First-principles data

CaHf4As5 (I4/m)
functional: r²SCAN
volume: 20.5 Å³/atom

barium actinium telluride BaAcTe<sub>2</sub> (R-3m)
functional: r²SCAN
density: 6.38 g/cm³
energy above competing phases: 1 meV/atom
cohesive energy: 4.46 eV/atom
states at Fermi level: 0.45 per eV per atom

tantalum molybdenum nitride TaMoN<sub>2</sub> (P6<sub>3</sub>/mmc)
functional: GGA-PBEsol
volume: 10.2 Å³/atom

CaSO4 (I41/a)
functional: r²SCAN
density: 3.31 g/cm³
energy above competing phases: 51 meV/atom
cohesive energy: 5.07 eV/atom
observed: CaSO4 (Cmcm): cohesive energy = 2887.8 kJ/mol (298 K, standard enthalpy of atomisation); CaSO4 (orthorhombic, Cmcm): density = 2.96 g/cm³ (298 K)

InB<sub>2</sub>N<sub>3</sub>, nanosheet, +0.75% in-plane uniaxial strain perpendicular to the shortest lattice vector
functional: LAK
ionization energy: 5.34 eV

NbSiC<sub>2</sub> (P3m1)
functional: rev-vdW-DF2
volume: 12.4 Å³/atom

CaMgSi<sub>2</sub>P<sub>4</sub> (I-4)
functional: DD-r2SCANH
excess of the least direct gap over the band gap by DD-r2SCANH: 0.07 eV

face-centered cubic Al
functional: r²SCAN
resistivity times mean free path, ρλ (mean over directions): 5.248 10⁻¹⁶ Ω m²
observed: product of resistivity and mean free path = 7.6 10⁻¹⁶ Ω m² (single crystal, by Fuchs' model, residual resistivity against thickness)

calcium copper nickel nitride Ca<sub>2</sub>CuNiN<sub>2</sub> (P4<sub>2</sub>/mnm)
functional: r²SCAN
density: 4.28 g/cm³
energy above competing phases: 24 meV/atom
cohesive energy: 4.40 eV/atom
states at Fermi level: 0.29 per eV per atom

Sb2Se2Te, sheet, two layers, parallel, Se over Se
functional: PBE+D3(BJ)
binding energy of the two layers: 0.428 J/m²

potassium silver sulfide KAg<sub>3</sub>S<sub>2</sub> (P-3m1)
functional: r²SCAN
net moment: 0.00 μB/atom

Hf<sub>2</sub>Ge<sub>2</sub>SbTe (P4mm)
functional: r²SCAN
density: 9.90 g/cm³
energy above competing phases: 29 meV/atom
cohesive energy: 4.83 eV/atom
states at Fermi level: 0.31 per eV per atom

scandium palladium germanide ScPdGe (Pnma)
functional: r2SCAN, for the best-conducting or the mean polarisation
energy of the lowest plasmon for the best-conducting or the mean polarisation: 15.69 eV

Sn<sub>3</sub>CGe<sub>2</sub> (Cm)
functional: PET-MAD-S 1.6 (machine-learned potential)
shear modulus (Hill average): 33.51 GPa
Young's modulus (Hill average): 85.84 GPa

scandium tungsten aluminum carbide Sc<sub>2</sub>WAlC<sub>2</sub> (P6<sub>3</sub>/mmc)
functional: r²SCAN
energy above competing phases: 13 meV/atom

rubidium lanthanum copper telluride RbLa<sub>2</sub>CuTe<sub>4</sub> (Cmcm)
functional: HSE
calculated least direct gap: 1.49 eV